Simulation summary

Q: What does r²SCAN give for Ni₃AuN [No. 221]?
A: The magnetic moment per atom is 0.2 μB per atom.

Q: What does PBE+D3(BJ) give for a sheet of Janus SnSSe [P3m1] (3 layers)?
A: The energy of cleavage is 0.4 J/m^2.

Q: What does r²SCAN give for WRe₃AlB₄ [No. 44]?
A: The magnetic moment per atom is 0.0 μB per atom.

Q: What does DD-r2SCANH with spin-orbit coupling give for CsMgP [No. 129]?
A: The calculated bandgap is 2.4 eV.

Task: estimate the r2SCAN+rVV10 result for NaBa₂ThAs₃ [No. 9].
Answer: magnetic moment per atom 0.0 μB per atom

Task: estimate the HSE06 result for NaLiCu2Te2 [P4mm].
Answer: calculated bandgap 1.9 eV

Task: estimate the r²SCAN result for TaWCN [No. 25].
Answer: D_calc 15.31 g/cc, decomposition energy ΔEd (compound minus competing phases) 30 meV/atom, cohesive energy 7.82 eV/atom and total DOS at the Fermi energy 0.12 per eV per atom

Task: estimate the r2SCAN+rVV10 result for RbNa₂AuSi₄ [No. 59].
Answer: D_calc 3.67 g/cc and cohesive energy 3.42 eV/atom

Q: What does VASP (PBEsol with hybrid band edges) give for WS₂ grown at 775 °C (anion share 1) with Nb at a doping level of 10^20.46 cm⁻³?
A: The log₁₀ of the free-hole density nh in cm⁻³ is 20.46 and the supersaturation in energy terms is 0.211 eV.

In the lab, SiC (P63mc) shows a band gap of 3.33 eV (2H).
Q: What does GW (G0W0 from PBE) give for wurtzite SiC?
A: The calculated bandgap is 3.1 eV.

Q: What does PBE give for In₂GaP₃ [No. 119]?
A: The formation energy is -0.3 eV/atom.

Q: What does PBEsol with the coupling to phonons give for LiAlSi [P4/nmm]?
A: The Sommerfeld coefficient is 1.83 mJ/(mol K²).

When Al0.5Ga0.5N (alloy, P63mc) is measured, the electronic permittivity is 4.4 (film, in the basal plane, infrared ellipsometry).
Task: estimate the PBEsol result for CuAu-ordered GaAlN2 [P-4m2].
Answer: lowest optical phonon frequency at Γ (imaginary shown as negative) 251.5 cm⁻¹, direction-averaged optical dielectric constant 5.186, orientation-averaged phonon thermal conductivity at 300 K 132.2 W/m-K, in-plane (⊥ c) lattice thermal conductivity at 300 K 144.9 W/m-K, average lattice thermal conductivity of the isotopically pure crystal at 300 K 140.9 W/m-K and n∞ (orientational average) 2.277

Q: What does r2SCAN+rVV10 give for TlSnS [No. 164]?
A: The E_exf is 26.0 meV Å⁻².

Task: estimate the PBE result for Zn₃SiO₅ [No. 129].
Answer: calculated bandgap 1.7 eV

Task: estimate the r2SCANh result for HfW2O8 [C2/c].
Answer: magnetic moment per atom 0.0 μB per atom

Q: What does r²SCAN give for CuBe₃ [No. 223]?
A: The magnetic moment per atom is 0.0 μB per atom.

Task: estimate the r²SCAN result for NaAuO2 [Cmcm].
Answer: magnetic moment per atom 0.0 μB per atom

Experiment gives CdAs2O6 (P-31m) at ambient pressure a = 4.827, c = 4.866 Å (293 K, diffraction).
Q: What does PBEsol give for CdAs₂O₆ [No. 162] (at a pressure of 6 GPa)?
A: The cell length a is 4.862 Å, the unit cell dimension c is 4.763 Å, the D_calc is 6.101 g/cc, the avg. NN distance rNN is 1.894 Å, the distance from cadmium to the closest atom in its first coordination shell is 2.267 Å and the longest center-to-vertex distance in the Cd coordination polyhedron is 2.267 Å.

Measurements on CrAs (B31 (MnP type), Pnma) find a density of 6.81 g/cm³.
Task: estimate the PBEsol result for NiAs-type CrAs [No. 194].
Answer: cell length a 3.580 Å, unit cell dimension c 5.520 Å, D_calc 6.880 g/cc and avg. NN distance rNN 2.485 Å

Task: estimate the PBEsol result for HfTiV₂O₈ [No. 21] (constrained to the HfTiZr₂O₈ lattice).
Answer: highest spin moment of any atom 0.868 μ_B

Q: What does r²SCAN give for BaIrPtAs₂ [No. 119]?
A: The cell volume per atom is 22 Å3/atom.

Experiment gives ZrCl (R-3m) a formation enthalpy of -63 kcal/mol (single crystal, 298.15 K).
Task: estimate the r2SCAN+D4 result for ZrCl [R-3m].
Answer: formation energy -1.6 eV/atom

Task: estimate the HSE06 result for Zr₂Br₃Cl₃ [No. 189].
Answer: calculated Eg^dir 1.12 eV

Task: estimate the PBE result for Fe3Ge [Pm-3m].
Answer: current spin polarization P (majority minus minority) -17 % and majority-minus-minority spin difference in the squared Drude plasma frequency Δ(ω_p²) -2.3 eV²

Experimentally, unstrained AlSb (zincblende, F-43m) has a density of 4.29 g/cm³ (300 K).
Task: estimate the PBEsol result for AlSb [F-43m] (+4.5% biaxial strain in the (001) plane).
Answer: D_calc 4.071 g/cc, avg. NN distance rNN 2.706 Å, distance from aluminum to the closest atom in its first coordination shell 2.706 Å, longest center-to-vertex distance in the Al coordination polyhedron 2.706 Å and strain perpendicular to the (001) plane -4.705 %

When PtSi (Pnma) is measured, the volume is 14.79 Å³/atom (diffraction).
Task: estimate the PET-OMat-S (machine-learned potential) result for MnP-type PtSi.
Answer: cell volume per atom 15 Å3/atom

Q: What does PBE give for NaEuAsS₄ [No. 40]?
A: The largest site-resolved magnetic moment is 6.70 μ_B, the magnetic polarization J is 0.00 T and the min(E_non-FM) − EFM is -9 meV per magnetic atom.

Task: estimate the r2SCAN+rVV10 result for Ca3C2H2(CN2) [Cm].
Answer: D_calc 2.14 g/cc and cohesive energy 5.06 eV/atom

Q: What does MACE-MPA-0 (machine-learned potential) give for Al2ZrO5 [Cmcm]?
A: The cell volume per atom is 12 Å3/atom.

Q: What does r2SCAN+rVV10 give for Mg₂V₃O₆ [No. 12]?
A: The D_calc is 4.54 g/cc, the decomposition energy ΔEd (compound minus competing phases) is 9 meV/atom and the cohesive energy is 5.97 eV/atom.

As measured, LuAuGe (P63mc) at ambient pressure has a volume of 19.68 Å³/atom (diffraction).
Task: estimate the r²SCAN result for LuAuGe [P63mc] (at 8 GPa).
Answer: cell volume per atom 19 Å3/atom